Ca2CdP2 (Cmc21) | r²SCAN shifted to the HSE06 gap | refractive index at 589 nm (along a) 3.29 | refractive index at 589 nm (along b) 3.46 | refractive index at 589 nm (along c) 3.31
C18H15N3O (P21) | r²SCAN+rVV10 shifted to the HSE06 gap | refractive index at 589 nm (at 45° from a) 1.68 | refractive index at 589 nm (along b) 1.85 | refractive index at 589 nm (at 31° from c) 2.23
tetragonal YOF (P4/nmm) | r²SCAN shifted to the HSE06 gap | refractive index at 589 nm (across c) 1.81 | refractive index at 589 nm (along c) 1.74; vs experimental value: refractive index = 1.682 (tetragonal, at 589 nm, least principal value), refractive index = 1.728 (tetragonal, at 589 nm, middle principal value)
Ba5SiO4Br6 (C2/c) | r²SCAN+rVV10 shifted to the HSE06 gap | refractive index at 589 nm (at 37° from a) 1.85 | refractive index at 589 nm (along b) 1.86 | refractive index at 589 nm (at 22° from c) 1.87
C14H18Cl4MoN2 (C2/m) | r²SCAN+rVV10 shifted to the HSE06 gap | refractive index at 589 nm (along b) 1.80 | refractive index at 589 nm (at 49° from c) 1.92 | refractive index at 589 nm (at 41° from a) 1.96
AlAsO4 (I-4) | r²SCAN shifted to the HSE06 gap | refractive index at 589 nm (across c) 1.53 | refractive index at 589 nm (along c) 1.52; vs experimental value: AlAsO4 (P3121): refractive index = 1.591 (at 589 nm, in the basal plane); AlAsO4 (alloy, P42/mnm): refractive index = 1.95 (at 589 nm, along c)
orthorhombic GaAgS2 | r²SCAN shifted to the HSE06 gap | refractive index at 589 nm (along a) 2.56 | refractive index at 589 nm (along b) 2.57 | refractive index at 589 nm (along c) 2.60; vs experimental value: GaAgS2 (I-42d): refractive index = 2.5577 (single crystal, at 625 nm, in the basal plane, 293 K), refractive index = 2.47 (single crystal, at 694 nm, along c, 293 K)
AgLaBaS3 (Pnma) | r²SCAN+rVV10 shifted to the HSE06 gap | refractive index at 589 nm (along a) 2.66 | refractive index at 589 nm (along b) 2.67 | refractive index at 589 nm (along c) 2.66
Ag5YSr2S6 (C2/m) | r²SCAN shifted to the HSE06 gap | refractive index at 589 nm (along b) 2.60 | refractive index at 589 nm (at 36° from c) 2.74 | refractive index at 589 nm (at 29° from a) 2.76
Cs3HgCd2F9 (P-3m1) | r²SCAN shifted to the HSE06 gap | refractive index at 589 nm (across c) 1.62 | refractive index at 589 nm (along c) 1.61
Zr2O3 (Pnma) | r²SCAN shifted to the HSE06 gap | refractive index at 589 nm (along a) 3.22 | refractive index at 589 nm (along b) 4.47 | refractive index at 589 nm (along c) 3.58
Li2CrTiO4 (Pnma) | r²SCAN+U shifted to the HSE06 gap | refractive index at 589 nm (along a) 2.24 | refractive index at 589 nm (along b) 2.76 | refractive index at 589 nm (along c) 2.38
C3H7O5P (P21/c) | r²SCAN+rVV10 shifted to the HSE06 gap | refractive index at 589 nm (at 10° from c) 1.55 | refractive index at 589 nm (along b) 1.56 | refractive index at 589 nm (at 24° from a) 1.62
YHoRb2Se4 (P2/m) | r²SCAN+rVV10 shifted to the HSE06 gap | refractive index at 589 nm (perpendicular to the ab plane) 2.31 | refractive index at 589 nm (along b) 2.44 | refractive index at 589 nm (along a) 2.44
K2CsB4PO10 (P-1) | r²SCAN shifted to the HSE06 gap | refractive index at 589 nm (at 20° from c) 1.54 | refractive index at 589 nm (at 24° from b) 1.58 | refractive index at 589 nm (nearly perpendicular to the bc plane) 1.58
PdRaO3 (P63/mmc) | r²SCAN shifted to the HSE06 gap | refractive index at 589 nm (across c) 2.33 | refractive index at 589 nm (along c) 2.63